Calculated properties

Calculations on HfN4Sc5 (C2/m) with phonons alone in r²SCAN, at 300 K yield an electron λ_mfp (300 K, r2SCAN) of 6.0 nm.
Calculations on CuSn6Y2 (Cmmm) with DFT (r2SCAN) (remark: metallic, and in good metals electrons carry most of the heat) yield a ratio of bulk to shear moduli (K/G) of 1.70, a v_l of 4.07 km s⁻¹, a shear sound velocity of 2.34 km s⁻¹, a mean acoustic wave velocity of 2.59 km s⁻¹, a θ_D of 265 K and a minimum phonon thermal conductivity of 0.57 W m⁻¹ K⁻¹.
With DFT (r2SCAN), we obtain for HI2K (I4/mcm) a lattice parameter a of 8.044 angstrom, a cell length c of 8.648 angstrom, a ρ of 3.489 g/cc and a mean NN distance of 2.357 angstrom.
With hybrid DFT (HSE06), we obtain for a Pd atom occupying a Cu lattice site (next to 4 Al and 8 Cu) in Al4Cu5 (I4/mmm) (1 out of 15) an electronic density of states near the Fermi level (within about 0.4 eV) of 0.202 states/eV per atom.
Calculations on N2OSr3Zn (P4/mmm) with DFT (r2SCAN) yield an energy above the convex hull of 10 meV per atom, an atomization energy per atom of 4.11 eV per atom and a ρ of 4.80 g/cc.
Calculations on Sr3TiGe2O9 (P-3m1) (at 600 K) with DFT (r2SCAN) yield a 50% thermal conductivity accumulation frequency at 100 nm grain size of 128 cm⁻¹ and a 90% thermal conductivity accumulation frequency at 100 nm grain size of 360 cm⁻¹.
With HSE06 with spin–orbit coupling, we obtain for n-type carriers in B3BiF12 (P6_3/m) (remark: The electrons are so heavy that they may hop rather than move in bands, which the calculation assumes) a maximum power factor divided by relaxation time at room temperature of 8.8 ×10¹⁰ W/(m K² s), a maximum power factor divided by relaxation time at 600 K of 7.4 ×10¹⁰ W/(m K² s) and a maximum power factor divided by relaxation time at 900 K of 5.7 ×10¹⁰ W/(m K² s).
Calculations on LaTe2 (lanthanum ditelluride) (Pma2) with r²SCAN+rVV10 yield an imaginary part of the interband dielectric function at 3 eV of 9.8 and an imaginary part of the interband dielectric function at 5 eV of 11.
Calculations on CrSi2 (chromium disilicide) (Fddd) (T/K = 300) with DFT (r2SCAN) yield an a-axis lattice thermal conductivity of 28 W m⁻¹ K⁻¹, a κ_ph ∥ b of 23 W m⁻¹ K⁻¹ and a κ_ph ∥ c of 30 W m⁻¹ K⁻¹. Experimentally, CrSi2 (P6222) has a thermal conductivity of 10.5 W/(m K) (single crystal, in the basal plane, 300 K, less the electrons' part) and a thermal conductivity of 14.5 W/(m K) (single crystal, along c, 300 K, less the electrons' part).
With DFT (r2SCAN), we obtain for Ba2O3Zn (C2/c) a hole polaron coupling constant α of 6.8 and an electron Fröhlich coupling constant of 2.1.
With r²SCAN+rVV10, we obtain for GaS3Te (P2_1/c) an electron DOS mass m_de of 2.1 mₑ, a N_C (300 K) of 7.7e+19 cm^-3, a ΔE to next CB of 0.00 eV, a hole effective mass m_p* of 0.26 mₑ, a m_dh* of 2.1 mₑ and a 300 K effective density of valence-band states N_V of 7.7e+19 cm^-3.
Calculations on Ni5CuSb2 (I4/mmm) with DFT (r2SCAN) yield a magnitude of C_Q(Sb) of 37.0 MHz and a Sb NQR frequency ν_NQR (highest line) of 10.1 MHz.
Calculations on GeHfSe4 (I4_1/a) with SevenNet-0 (machine-learned potential) yield a lowest zone-center optical phonon frequency (negative if imaginary) of 56.90 cm⁻¹.
With PBEsol+DMFT, we obtain for IrO8Ti2W (Cmm2) ([001] axis strained uniaxially by -1.5%) a max. long-lived d moment (PM state) of 0.065 μB, a largest instantaneous d-shell magnetic moment of 1.192 μB and a mass enhancement factor of 1.028.
With DFT (r2SCAN), we obtain for Pt4Sb4Ti2Zr (I-42m) an energy above the convex hull of 11 meV per atom, an atomization energy per atom of 5.27 eV per atom, a ρ of 9.98 g/cc and a formation energy with SOC of -0.898 eV per atom.
With hybrid DFT (HSE06), we obtain for GaTe5Y5 (C2/m) a computed E_g of 0.00 eV.